Simulation summary

YScTe3 [P2_1/m] / DFT-HSE06 / theoretical band-gap energy: 1.04 eV
Sc2HfRu3 [P4/mmm] / DFT-r2SCAN / theoretical band-gap energy: 0.00 eV
WMoRuPt [Ama2], constrained to the NbMoRuPt lattice / DFT-HSE06 / theoretical band-gap energy: 0.00 eV
Mg2Cd3Se4Te [Imm2], constrained to the Mg2Zn3Se4Te lattice / DFT-HSE06 / theoretical band-gap energy: 2.13 eV
Sr2Ag4Zn [P21/m] / DFT-r2SCAN / theoretical band-gap energy: 0.00 eV
La2PdS3 [C2/c] / r2SCAN+rVV10 / theoretical band-gap energy: 1.28 eV
Sr2CrWO8 [I-4] / DFT-HSE06 / theoretical band-gap energy: 4.17 eV
Co4NiIn5 (110) [P4/mmm], 8.7 Å slab / DFT-HSE06 / theoretical band-gap energy: 0.00 eV
RhBiS [P2_13] / HISS / theoretical band-gap energy: 1.25 eV
C6H14N2Te10 [P-1], -0.8% uniaxial strain parallel to [100] / rVV10 / theoretical band-gap energy: 0.70 eV
PdNiSi4 [R-3m] / DFT-r2SCAN / theoretical band-gap energy: 0.00 eV
KMgAlBr6 [P-31c] / DFT-HSE06 / theoretical band-gap energy: 5.05 eV
scheelite-type barium tungstate, pressurized to 4.5 GPa / optPBE-vdW / theoretical band-gap energy: 4.59 eV
Cs2PtBr2F4 [I4/mmm] / DFT-HSE06 / theoretical band-gap energy: 2.67 eV
C9H9NO2 [P-1] / HSE06+D3 / theoretical band-gap energy: 4.08 eV
V6InSb [Pm-3] / r2SCAN+SOC / theoretical band-gap energy: 0.00 eV
AcBr2I [Cmcm], +1% uniaxial strain parallel to [010] / DFT-r2SCAN / theoretical band-gap energy: 3.31 eV
Zr2Al [I4/mcm], constrained to the Zr2Si lattice / DFT-PBEsol / theoretical band-gap energy: 0.00 eV; vs measured: unstrained Zr2Al (phase not stated): band gap 0 eV (metallic, no gap)
Mn2Cu2N [P4/mmm] / MGGAC / theoretical band-gap energy: 0.00 eV
KGaF4 (potassium tetrafluorogallate) [Pnma] / DFT-HSE06 / theoretical band-gap energy: 8.01 eV
Ag3Mn2Br8 [C2/m] / DFT-HSE06 / theoretical band-gap energy: 0.00 eV
Sr4SiP4 [P-43n] / r2SCAN+rVV10 / theoretical band-gap energy: 1.59 eV
HfFe2Pd9 [P4/mmm] / DFT-HSE06 / theoretical band-gap energy: 0.00 eV
K3BiPu3S8 [R-3m] / DFT-HSE06 / theoretical band-gap energy: 0.00 eV
LuFeNO [P4/mmm] / DFT-HSE06 (remark: doubtful) / theoretical band-gap energy: 1.04 eV
MgCu2SiS4 [I-42m], (001) in-plane biaxial strain of +2.25%, no out-of-plane cell relaxation / r2SCAN+D3(BJ) / theoretical band-gap energy: 1.96 eV; vs measured: unstrained MgCu2SiS4 (Pmn21): optical gap 3.2 eV (at an unstated temperature, by diffuse reflectance)
Zn2GeTe4 [I-42m] / GW (G0W0@r2SCAN) / theoretical band-gap energy: 1.36 eV
C10H9ClN2O4 [Pc] / DFT-HSE06 / theoretical band-gap energy: 3.72 eV
U3O8 (triuranium octoxide) [Cmmm], (100) slab, 10.4 Å slab / PBEsol+U (remark: doubtful) / theoretical band-gap energy: 0.00 eV; vs measured: U3O8 (Amm2): band gap 1.89 eV (film, UV-vis spectroscopy)
CsB3O5 (cesium triborate) [P2_12_12_1], single point on the r2SCAN geometry / HSE06 with spin-orbit coupling / theoretical band-gap energy: 7.21 eV; vs measured: optical gap 7.42 eV (absorption edge)
ScHfPt2 [Cmcm] / DFT-r2SCAN / theoretical band-gap energy: 0.00 eV
Ca3USc2As6 [C2/m] / DFT-r2SCAN / theoretical band-gap energy: 0.71 eV